DFT results

HSE06 predicts that alpha-PbO2-type TiO2 (-1% biaxial strain in the (001) plane) has a calculated band gap Eg of 4.17 eV. As measured, TiO2 (Pbcn) has a band gap of 3.18 eV (powder, nanostructure, valence-loss EELS and UV-VIS diffuse reflectance).

DD-RSH-CAM gives hexagonal HfSSe (space group P63mc, No. 186) a calculated band gap Eg of 1.61 eV.

PBE0 gives half-Heusler SnNiZr (space group F-43m, No. 216) a calculated band gap Eg of 1.20 eV. Experiment gives it a band gap of 0.5 eV (half-Heusler, single crystal, angle-resolved photoemission spectroscopy).

r2SCAN predicts that trigonal Ge3SeTe2 (space group P3m1, No. 156) (+1.2% biaxial strain in the (0001) plane) has a calculated band gap Eg of 0.71 eV.

HSE06 gives gamma-TeO2 (space group P212121, No. 19) (-1% uniaxial strain along [001]) a calculated band gap Eg of 4.22 eV. In the lab, unstrained TeO2 (P41212) shows an optical gap of 3.5 eV.

HSE06 predicts that triclinic C14H4N4F6 (space group P-1, No. 2) has a calculated band gap Eg of 3.38 eV.

r2SCAN gives orthorhombic RuMo2V3 (010) (space group Cmmm, No. 65) (6.4 Å film) a calculated band gap Eg of 0.00 eV.

HSE06 gives rhombohedral MgTe6O13 (space group R-3, No. 148) a calculated band gap Eg of 4.26 eV.

PBEsol+D3(BJ) predicts that orthorhombic SiS2 (space group Ibam) (-2.25% uniaxial strain along [010], other dimensions held) (remark: doubtful: it relaxed to a cell whose proportions differ from the given one's by over 8%) has a calculated band gap Eg of 2.33 eV.

HSE06 predicts that CuAl2Cr3Se8 (space group R3m) has a calculated band gap Eg of 1.52 eV.

r2SCANh gives Na2YAsO4 (space group P2/m) a calculated band gap Eg of 2.28 eV.

HSE06 predicts that tetragonal PtK5O2Te (space group P4/mmm, No. 123) has a calculated band gap Eg of 1.67 eV.